We ran hybrid DFT (HSE06) on orthorhombic silver indium diselenide [Pna21, no. 33] and found that its theoretical band gap Eg is 1.05 eV. When AgInSe2 (chalcopyrite, I-42d) is measured, the band gap is 1.24 eV.
We ran DFT (r2SCAN) on cubic Sc6Ni7Al16 [Fm-3m, no. 225] (remark: the magnetic order is undecided) and found that its maximum atomic magnetic moment μ_max is 0.17 μ_B, its μ0M is 0.00 T, its magnitude of the spin polarisation P at the Fermi energy is 0.0 % and its energy of the lowest non-ferromagnetic order relative to the ferromagnetic state is -1 meV per magnetic atom.
We ran DFT (PBEsol) on cubic In3W [Fm-3m, no. 225] and found that its DOS within ~0.4 eV of EF is 1.040 states/eV per atom and its frequency of the highest optical mode at Γ in the computed cell is 125.7 cm-1.
We ran r²SCAN+rVV10 on NaC8 [P6/mmm] and found that its net magnetic moment μ is 0.00 Bohr magnetons per atom.
We ran DFT (r2SCAN) on CoTi3S6 [R-3] and found that its cell volume per atom is 17.2 Å³ per atom.
When a (10-10)-oriented NiAs-type PtPb surface is calculated with DFT (r2SCAN), the vacuum work function is 4.10 eV.
We ran DFT (r2SCAN) on orthorhombic Cs2AgP [Cmcm, no. 63] and found that its net magnetic moment μ is 0.00 Bohr magnetons per atom.
We ran DFT (PBE) on orthorhombic dibarium silicide [Pnma, no. 62] and found that its mass density is 4.35 g/cm³, its energy above the convex hull of competing phases is -20 meV per atom, its cohesive energy per atom is 3.11 eV/atom and its electronic DOS g(EF) is 0.021 per eV per atom.
We ran r²SCAN+rVV10 on monoclinic silicon arsenide and found that its theoretical band gap Eg is 1.17 eV. In experiments on it, the band gap is 1.45 eV (powder, diffuse reflectance).
We ran DFT (r2SCAN) on cubic V2ReNi [Fm-3m, no. 225] and found that its mass density is 10.95 g/cm³, its cohesive energy per atom is 5.57 eV/atom and its electronic DOS g(EF) is 1.16 per eV per atom.
We ran DFT (r2SCAN) on NaGa3 [I-4m2] and found that its mass density is 4.22 g/cm³, its energy above the convex hull of competing phases is 112 meV per atom, its cohesive energy per atom is 2.48 eV/atom and its electronic DOS g(EF) is 0.24 per eV per atom.
When orthorhombic Cs2Mn7Sb4Te2 [Cmm2, no. 35] is calculated with r²SCAN+rVV10 (remark: the magnetic order is undecided), the maximum atomic magnetic moment μ_max is 4.27 μ_B, the μ0M is 0.13 T and the energy of the lowest non-ferromagnetic order relative to the ferromagnetic state is -289.1 meV per magnetic atom.